DFT results

formula & symmetry & case & method & remark & result & lab value \\
\hline
CrSiSe3 & R-3 & at 600 K & r²SCAN+rVV10 & - & κ$_{ph}$ 8.6 W m⁻¹ K⁻¹; monoisotopic lattice thermal conductivity 8.7 W m⁻¹ K⁻¹; lattice thermal conductivity of a polycrystal with 100 nm grains 5.1 W m⁻¹ K⁻¹; lattice component of thermal diffusivity 4.7 mm²/s; isochoric volumetric heat capacity 1.83 MJ/(m³ K); anharmonic linewidth/frequency (heat-capacity-weighted, %) 1.6 & - \\
PbCuSF & P4/nmm & - & r2SCAN meta-GGA & - & E$_{f}$ -1.2 eV atom⁻¹ & - \\
Pd$_{4}$PtCu$_{3}$ & Immm, No. 71 & - & r2SCAN meta-GGA & - & interband ε$_{2}$ at 3 eV 10; interband ε$_{2}$ at 5 eV 5.0 & - \\
Ca$_{7}$W$_{4}$O$_{19}$ & C2/m, No. 12 & - & r²SCANh & - & theoretical band gap 3.9 eV & - \\
Na$_{2}$SiTeO$_{6}$ & R3, No. 146 & - & HSE06+BSE & - & ground-state direct-exciton binding energy 1.515 eV; E$_{opt}$ (first bright exciton) 4.431 eV; refractive index n at 589 nm with electron-hole interaction 1.796 & - \\
VSe (vanadium monoselenide) & P6$_{3}$/mmc, No. 194 & +2% equibiaxial strain in (0001) & DFT-LDA & not the ground state & electronic density of states near the Fermi level (within about 0.2 eV) 1.134 states/eV per atom; mean carrier speed at the Fermi energy 2.076 10⁵ m/s; spin polarisation in the vicinity of the Fermi level 61.83 %; largest atomic spin magnetic moment 2.099 μ_B & - \\
RePt$_{3}$ & I4/mmm, No. 139 & - & MACE-MPA-0 (machine-learned potential) & - & stiffness matrix element C44 170.0 GPa; polycrystalline Poisson's ratio ν (Hill average) 0.320; longitudinal wave velocity of the polycrystalline aggregate 4.870 km/s; S-wave velocity of the polycrystalline material 2.504 km/s; elastic Debye temperature θ$_{D}$ 337.3 K & - \\
Mg$_{2}$Co$_{3}$MnS$_{8}$ & R$\bar{3}$m, No. 166 & - & r2SCAN meta-GGA & - & E$_{f}$ -0.8 eV atom⁻¹ & - \\
CrSi$_{2}$ (chromium disilicide) & I4/mmm, No. 139 & - & r2SCAN meta-GGA & - & E$_{f}$ -0.3 eV atom⁻¹ & CrSi2 (P6222): formation enthalpy = -0.334 eV/atom (298 K) \\
TiTaSe & P4/nmm, No. 129 & - & r²SCAN+rVV10 & - & majority-minus-minority spin polarisation of the current 0.00 %; v$_{F}$ (rms) 4.14 10⁵ m/s; minimum directional plasma frequency 1.14 eV; ρλ 17.7 10⁻¹⁶ Ω m²; minimum ρλ over the transport axes 12.4 10⁻¹⁶ Ω m²; ρλ figure of merit along the least favorable axis 120.0 10⁻¹⁶ Ω m² & - \\
YAg$_{3}$S$_{3}$ & R$\bar{3}$, No. 148 & - & r2SCAN meta-GGA & - & bulk-to-shear modulus ratio 7.12; speed of longitudinal sound waves 3.90 km/s; transverse speed of sound 1.34 km/s; average sound speed v$_{avg}$ 1.52 km/s; Debye temperature (Θ$_{D}$) 163 K; κ$_{L}$,min 0.47 W m⁻¹ K⁻¹ & - \\
Ag2CdGeS4 & Pmn21 & - & DD-r²SCANH with spin-orbit coupling & - & theoretical band gap 2.1 eV & Ag2CdGeS4 (Pna21): band gap = 2.32 eV (UV/vis/NIR diffuse reflectance) \\
P2/c Lu2WO6(100) on I-4 Cu2ZnSnS4(100) & - & - & r²SCAN+rVV10 with HSE06 band edges & - & band offset VBM(film) − VBM(substrate) -1.49 eV; band offset CBM(film) − CBM(substrate) 1.92 eV & - \\
trigonal Nb$_{2}$GdK$_{2}$RbO$_{8}$ & P$\bar{3}$m1 & - & r2SCAN meta-GGA & - & ⟨V$_{Bader}$⟩(Rb) 26.9 Å³; ⟨V$_{Bader}$⟩(K) 19.5 Å³; ⟨V$_{Bader}$⟩(Gd) 14.6 Å³; ⟨V$_{Bader}$⟩(Nb) 11.7 Å³; ⟨V$_{Bader}$⟩(O) 18.8 Å³ & - \\
Y$_{4}$Te$_{3}$S$_{4}$ & C2/m, No. 12 & - & r²SCAN+rVV10 & - & elastic stiffness C11 103 GPa; elastic stiffness C12 37.7 GPa; elastic stiffness C13 37.4 GPa; elastic stiffness C22 90.0 GPa; elastic stiffness C23 36.1 GPa; elastic stiffness C33 95.9 GPa & - \\
SrCu & R-3m & - & r²SCAN+rVV10 & - & modulus of elasticity in shear 11.6 GPa; Young's modulus 30.4 GPa; Poisson ratio (ν) 0.31; density 4.10 g/cc; bulk modulus 25.1 GPa; universal elastic anisotropy index 1.5 & - \\